Simulation summary

crystal & space group & case & method & remark & result & measured \\
\hline
TiB & Pnma & - & DFT (r2SCAN) & metallic, and in good metals electrons carry most of the heat & electronic thermal conductivity from the Wiedemann–Franz law at room temperature 46 W/m·K; Pugh's ratio B/G 1.07; longitudinal sound velocity 10.3 km/s; shear-wave speed c$_s$ 6.63 km/s; average sound velocity 7.28 km/s; Debye temperature θ$_D$ 986 K; amorphous limit of the lattice thermal conductivity 2.7 W/m·K & Debye temperature = 662 K (calorimetric, traces of TiB2, low-temperature specific heat) \\
tetragonal Be$_4$B & P4/nmm & - & DFT (r2SCAN) & - & B 2p projected DOS at the Fermi level (states/eV per B atom) 0.11 & - \\
monoclinic ScZr$_5$N$_6$ & C2/m & - & DFT (r2SCAN) & - & average volume per atom 11.9 Å³ per atom & - \\
rhombohedral Sb$_2$Te$_3$ & R-3m & - & r²SCAN+rVV10 & - & interlayer sliding barrier 2.81 meV Å⁻²; interlayer slip barrier (harder-to-shear interface if there are two) 2.81 meV Å⁻² & - \\
monoclinic BaBi$_2$O$_4$ & C2/m & negative charge carriers (e⁻) & r²SCAN+SOC & - & Seebeck coefficient α for a doping density of 1e+18/cm³ at room temperature -518 μV K⁻¹; Seebeck coefficient α for a doping density of 1e+19/cm³ at room temperature -322 μV K⁻¹; Seebeck coefficient α for a doping density of 1e+20/cm³ at room temperature -145 μV K⁻¹; Seebeck coefficient α for a doping density of 1e+21/cm³ at room temperature -23 μV K⁻¹ & - \\
Cu3ErBa2O6 & P4/mmm, no. 123 & - & r²SCAN+U & - & principal component of the electric field gradient at the barium site 14.4 ×10²¹ V/m²; barium electric field gradient (EFG) asymmetry parameter 0.00; abs(C$_Q$) for Ba 82.2 MHz; highest Ba NQR frequency 41.1 MHz & - \\
orthorhombic La$_3$Ag$_3$In$_8$ & Immm & - & DFT (r2SCAN) & - & bulk elastic modulus 64 GPa & - \\
triclinic C$_6$H$_{16}$N$_2$O$_{10}$Te$_2$V$_2$ & P-1 & negative charge carriers (e⁻) & HSE06+SOC & - & Seebeck coefficient α for a doping density of 1e+18/cm³ at 600 K -725 μV K⁻¹; Seebeck coefficient α for a doping density of 1e+19/cm³ at 600 K -527 μV K⁻¹; Seebeck coefficient α for a doping density of 1e+20/cm³ at 600 K -327 μV K⁻¹; Seebeck coefficient α for a doping density of 1e+21/cm³ at 600 K -122 μV K⁻¹ & - \\
tetragonal La$_2$Ni$_4$ZnSi$_3$ & P-4m2 & - & DFT (r2SCAN) & - & average Bader volume per La atom 20.0 Å3; average Bader volume per Ni atom 14.9 Å3; average Bader volume per Zn atom 13.7 Å3; average Bader volume per Si atom 16.6 Å3 & - \\
rhombohedral K$_2$PtNp$_3$O$_{12}$ & R-3m & - & r²SCAN+U & - & VBM offset between the two spin channels 0.02 eV; opposite-spin CBM relative to the overall CBM 0.08 eV & - \\
tetragonal Li$_3$TiPt$_4$ & I4/mmm & - & DFT (r2SCAN) & - & CIE L* 83; CIELAB red-green coordinate a* 4; b* coordinate in CIELAB colour space 4; chroma in the CIE L*a*b* colour space 6 & - \\
triclinic Cs$_2$Al$_2$O(AsO$_4$)$_2$ & P-1 & at 300 K & DFT (r2SCAN) & - & third-order force as a percentage of the second-order force for classical thermal displacements 16 & - \\
trigonal Sc$_3$Cu$_2$Zn & P-3m1 & - & DFT (r2SCAN) & - & 450 nm reflectance 38 %; 550 nm reflectance 38 %; 633 nm reflectance 43 %; 650 nm reflectance 44 % & - \\
rhombohedral CaPtAl$_2$ & R3m & - & DFT-PBEsol & - & elastic modulus C$_{13}$ 30.34 GPa; elastic modulus C$_{33}$ 80.42 GPa; elastic modulus C$_{44}$ 33.59 GPa; Drude plasma energy ħω_p averaged over directions 5.284 eV; Drude plasma frequency for light polarized in the basal plane 5.593 eV; bare c-axis plasma frequency ω$_p$,c 4.605 eV & - \\
orthorhombic Mg$_4$ZnSiAl$_4$ & Pmma & 2 + 2 superlattice & hybrid DFT (HSE06) & - & bulk elastic modulus 59 GPa & - \\
NASICON-type SrZr$_4$(PO$_4$)$_6$ & - & (0001)-oriented surface, top layer Zr, then 3 O, from the bulk band edges & hybrid DFT (HSE06) & - & surface ionization potential (IP) 9.51 eV & - \\
rhombohedral BaZnCr$_2$O$_8$ & R-3 & p-type carriers & r²SCAN+SOC & - & Seebeck coefficient α for a doping density of 1e+18/cm³ at room temperature 783 μV K⁻¹; Seebeck coefficient α for a doping density of 1e+19/cm³ at room temperature 585 μV K⁻¹; Seebeck coefficient α for a doping density of 1e+20/cm³ at room temperature 386 μV K⁻¹; Seebeck coefficient α for a doping density of 1e+21/cm³ at room temperature 187 μV K⁻¹ & - \\
tetragonal Y$_2$AgGa$_2$ & P4/mbm & - & DFT (r2SCAN) & - & ω$_p$ 3.61 eV; r.m.s. Fermi speed 4.10 ×10⁵ m/s; ρ$_0$ × λ 16.4 ×10⁻¹⁶ Ω m²; minimum plasma frequency 3.52 eV; plasma frequency along the direction where it is highest 3.79 eV; figure of merit ρλ along the optimal transport axis 13.8 ×10⁻¹⁶ Ω m² & - \\
double perovskite Ca$_2$CoTeO$_6$ & - & - & r²SCAN+U & - & bulk elastic modulus 147 GPa & - \\
ZrSe5 & Cmcm & - & vdW-DF2 & without LO-TO splitting & highest optical phonon frequency at Γ 268 1/cm & - \\
monoclinic InGaZnO$_4$ & P2/m & interstitial fluorine atom (F$_{i}$), an ordered alloy & hybrid DFT (HSE06) & F_i can rearrange into a lower defect & net spin magnetic moment m$_s$ at defect charge +2 3 μ_B; net spin magnetic moment m$_s$ at defect charge 0 1 μ_B; net spin magnetic moment m$_s$ at defect charge -1 0 μ_B & - \\
monoclinic K$_2$AgU$_3$S$_8$ & Cm & - & r²SCAN+rVV10 & - & average volume per atom 28.9 Å³ per atom & - \\
tetragonal AgCuHgSiS$_4$ & I-4 & fluorine substituting for sulfur (FS), in the growth that favours it most & r²SCAN with HSE06 band edges & - & ΔH$_f$ (E$_F$ = E$_{VBM}$ + E$_g$/2) 0.82 eV & - \\
orthorhombic Cu$_2$MgSiSe$_4$ & Pmn2$_1$ & silicon-on-magnesium antisite (SiMg), in the growth that favours it most & r²SCAN with HSE06 band edges & - & ΔH$_f$ (E$_F$ = E$_{VBM}$ + E$_g$/2) 1.99 eV & - \\
hexagonal GaAlTe$_2$ & P-6m2 & - & r²SCAN+rVV10 & - & principal component of the electric field gradient at the gallium site -7.85 ×10²¹ V/m²; gallium electric field gradient (EFG) asymmetry parameter 0.00; abs(C$_Q$) for Ga 32.5 MHz; highest Ga NQR frequency 16.2 MHz; principal component of the electric field gradient at the aluminum site -3.36 ×10²¹ V/m²; aluminum electric field gradient (EFG) asymmetry parameter 0.00 & - \\
hexagonal CaGaSn & P6$_3$/mmc & - & rev-vdW-DF2 & - & magnetic moment 0.00 Bohr magnetons per atom & - \\
weberite-type La3TaO7 & Cmcm & - & an estimate of Ce³⁺'s light (PBEsol ΔSCF and a learned potential's force constants, scaled to measurement) & - & estimated Ce³⁺ 5d→4f emission energy 2.49 eV & - \\
amorphous lanthanum-hafnium-oxygen (18.2 at.% La, 18.2 at.% Hf and 63.6 at.% O) & - & sulfur substituting for oxygen (SO), mean over sites & hybrid DFT (HSE06) & this method failed its lab check; a learned potential made the glass & transition level (2+/0) above E$_v$ 2.06 eV; transition level (2+/0) below E$_c$ 3.27 eV & - \\
monoclinic SnSi$_7$Ge$_2$ & Cm & - & hybrid DFT (HSE06) & - & formation energy 0.06 eV per atom & - \\
rhombohedral Pb$_4$SnSeTe$_4$ & R-3m & (11-20)-oriented surface, 4.5 Å film & SOGGA & doubtful: it includes the strain energy of another functional's geometry & surface energy 0.28 J m-2 & - \\
triclinic NaLiB$_2$N$_2$H$_{10}$ & P-1 & - & r²SCAN+rVV10 & - & calculated electronic band gap 4.47 eV & - \\
tetragonal SrY$_4$Mg$_5$ & P4/mmm & - & DFT (r2SCAN) & - & d$_{NN}$(Y–Mg) 3.30 angstrom; d$_{NN}$(Sr–Mg) 3.60 angstrom & - \\